Computed values

r²SCAN run on O₆PuRb₃Y₂ (space group C2/m) finished: magnitude of the Pu spin magnetic moment with spin-orbit coupling = 4.21 μ_B
HSE run on O₄Sn₂Ti (space group P4₂/mbc) finished: theoretical Eg (direct) = 1.99 eV, theoretical band gap with SOC = 1.95 eV [experiment: band gap 1.5 eV (powder, surface photovoltage spectroscopy)]
r²SCAN run on SrLa3Pt (space group P21/m) finished: energy above the convex hull = 86 meV/atom, cohesion energy = 4.33 eV per atom, density = 6.14 g/cm3, energy of formation including the spin-orbit interaction = -0.469 eV per atom
r²SCAN run on Al₆GaZn₅ (space group C2/m) finished: ρλ figure of merit along the worst transport axis = 7.10 ×10⁻¹⁶ Ω m²
r²SCAN run on Mn₃PdPt₄ (space group Cmmm) finished: Drude plasma frequency = 4.47 eV, √⟨v_F²⟩ = 4.93 ×10⁵ m/s, λ × ρ0 = 14.0 ×10⁻¹⁶ Ω m², minimum plasma energy ħω_p = 4.01 eV, Drude plasma energy (maximum over directions) = 4.71 eV, resistivity × MFP along the best axis = 12.4 ×10⁻¹⁶ Ω m²
r²SCAN+rVV10 run on amorphous Sn₂₂.₆Ge₇.₇Zn₄.₅O₆₅.₂ (remark: a learned potential made the glass) finished: harmonic heat capacity at 500 K = 0.482 J/(g K), harmonic heat capacity at 600 K = 0.499 J/(g K)
r²SCAN run on BaSr2Zn4 (space group Immm), (100) surface, 8.8 Å film finished: mean nearest-neighbour distance = 2.893 angstrom, separation of the film's two opposite outermost atomic planes = 7.445 angstrom, minimum atomic pair distance r_min = 2.569 angstrom
r²SCAN run on C₂CeLiN₄ (space group P2₁/m) finished: NN C–N separation = 1.22 angstrom, NN Li–N separation = 2.06 angstrom, NN Ce–N separation = 2.55 angstrom
r²SCAN run on BaCu2Se2 (space group Fddd) finished: shear modulus of elasticity = 18.9 GPa, Young's modulus (Y) = 51.4 GPa, Poisson's coefficient ν = 0.36, density = 6.17 g/cm3, bulk modulus = 59.4 GPa, A^U = 2.8
r²SCAN+U run on HfVSi2O7 (space group C2) finished: magnitude of the V spin magnetic moment with spin-orbit coupling = 2.27 μ_B
HSE06 + SOC run on Ge₄Ni₄Zr₃ (space group Immm), mobile holes (h⁺) finished: maximum S²σ/τ at 300 K = 4.5 ×10¹⁰ W/(m K² s), maximum S²σ/τ at 600 K = 8.7 ×10¹⁰ W/(m K² s), maximum S²σ/τ at 900 K = 8.6 ×10¹⁰ W/(m K² s)
r²SCAN run on Cr2GaC (space group P63/mmc), (10-11) surface, ending in Cr over C finished: workfunction = 4.25 eV
r²SCAN run on Ca6Cd2As2S5 (space group Cmmm) finished: density = 3.50 g/cm3, energy above the convex hull of competing phases = 126 meV/atom, cohesion energy = 4.11 eV per atom
r²SCAN run on diamond-cubic Ge (space group Fd-3m) finished: electron effective mass = 0.09 m0 [experiment: electron mass 1.64 m_e (heavy electrons (larger of two masses))]
r²SCAN run on La2Cu2Ge3 (space group Cmcm) finished: average atomic basin volume of lanthanum from Bader analysis = 22.0 Å3, average atomic basin volume of copper from Bader analysis = 15.4 Å3, average atomic basin volume of germanium from Bader analysis = 22.8 Å3
r²SCAN run on Zr3NiPt2Zn2Al (space group Amm2) finished: orbital-resolved DOS at EF for Zr 4d (eV⁻¹ per Zr atom) = 0.88, orbital-resolved DOS at EF for Ni 3d (eV⁻¹ per Ni atom) = 0.46, orbital-resolved DOS at EF for Pt 5d (eV⁻¹ per Pt atom) = 0.18, orbital-resolved DOS at EF for Zn 3d (eV⁻¹ per Zn atom) = 0.012, orbital-resolved DOS at EF for Al 3p (eV⁻¹ per Al atom) = 0.49
SevenNet-l3i5 (machine-learned potential) run on TiNi (space group Pmma), on the lattice of TiPd finished: lowest optical-branch frequency at the BZ center (negative for an imaginary mode) = 103.0 cm^-1
r²SCAN run on LaAg2O4 (space group C2/c) finished: electron effective mass at 17° from the c axis = 2.1 m0, b-axis electron effective mass = 2.4 m0, electron eff. mass (17° off the (100) normal) = 8.5 m0
r²SCAN run on CuPS₃ (space group P4₂/mnm) finished: energy above the convex hull = 0.0 meV/atom, cohesion energy = 3.54 eV per atom, density = 3.01 g/cm3
r²SCAN run on GaIr₂Y₂(001) (space group C2/c) finished: surface energy = 1.48 J/m²
r²SCAN run on CoFeRhSe₄ (space group P4₁22) finished: largest sphere-integrated spin magnetic moment = 3.12 μ_B, average spin splitting in the highest 1 eV of occupied states = 0.045 eV, avg. spin splitting (CBM to CBM + 1 eV) = 0.036 eV, stabilization energy of the best altermagnetic state over the best competing magnetic state = 12 meV per magnetic atom
HSE06 + SOC run on CsLi(NH2)2 (space group P6222), holes (remark: The holes are so heavy that they may hop rather than move in bands, which the calculation assumes) finished: Seebeck coefficient at 900 K and a carrier concentration of 1e+18 cm⁻³ = 806 uV/K, Seebeck coefficient at 900 K and a carrier concentration of 1e+19 cm⁻³ = 608 uV/K, Seebeck coefficient at 900 K and a carrier concentration of 1e+20 cm⁻³ = 409 uV/K, Seebeck coefficient at 900 K and a carrier concentration of 1e+21 cm⁻³ = 207 uV/K
r²SCAN+rVV10 run on Na2TbPuTe4 (space group P2/m) (remark: 4f levels left out) finished: energy above the convex hull = 0.0 meV/atom, density = 6.26 g/cm3, M_tot (excl. 4f) = 0.00 μB per formula unit
r²SCAN+U run on LaMnO₆SrW (space group I4̄) finished: magnitude of the Mn spin magnetic moment with spin-orbit coupling = 4.13 μ_B, magnitude of the W spin magnetic moment with spin-orbit coupling = 0.38 μ_B
r²SCAN+rVV10 run on La₂Mg₂Te₅ (space group P4̄m2) finished: theoretical electronic band gap = 0.43 eV
GGA-PBEsol run on Ta₂TiW₃ (space group Cmmm) (remark: without LO-TO splitting) finished: highest phonon wavenumber at q = 0 (without LO–TO splitting) = 237 cm^-1
r²SCAN+rVV10 run on BiInS₃ (space group P2₁/m) finished: Pugh's ductility index (B/G) = 1.84, longitudinal acoustic velocity = 3.55 km/s, transverse speed of sound = 1.99 km/s, average sound velocity = 2.21 km/s, Debye characteristic temperature = 226 K, minimum lattice thermal conductivity κ_min = 0.49 W/(m·K)
r²SCAN+rVV10 run on Ba3Mg2P4 (space group C2/m) finished: stiffness coefficient c11 = 108 GPa, stiffness coefficient c12 = 25.2 GPa, stiffness coefficient c13 = 20.0 GPa, stiffness coefficient c22 = 92.5 GPa, stiffness coefficient c23 = 34.0 GPa, stiffness coefficient c33 = 82.8 GPa
rev-vdW-DF2 run on PbS (space group P6₃mc) (remark: doubtful: the gap is so narrow that the bands may be inverted) finished: electron effective mass = 0.15 m0 [experiment: PbS (halite, Fm-3m): electron mass 0.16 m_e (density-of-states)]
SG4 run on Ni3InSn2 (space group P6/mmm) finished: elastic constant C33 = 251.4 GPa, elastic constant C44 = 57.27 GPa, Voigt-Reuss-Hill Poisson ratio ν_VRH = 0.299, longitudinal acoustic velocity (polycrystalline average) = 4.884 km/s, polycrystalline transverse sound velocity = 2.614 km/s, Debye characteristic temperature from elastic data = 339.5 K
r²SCAN run on Ga₂Mg₂Ni₃ (space group R3̄m) finished: Ni 3d orbital occupancy per atom = 9.0, band center ε_3d − EF of occupied Ni states = -1.76 eV, Ga 4s orbital occupancy per atom = 1.3, band center ε_4s − EF of occupied Ga states = -6.70 eV, Ga 4p orbital occupancy per atom = 2.6, band center ε_4p − EF of occupied Ga states = -3.32 eV
HSE run on BiAuS2 (space group R-3m) finished: clamped-ion dielectric permittivity ε(∞) = 8.18, refractive index n = 2.86, birefringence = 0.089, below-bandgap Fresnel reflectance = 0.232, electronic contribution to the polarizability = 18.9 Å³ per formula unit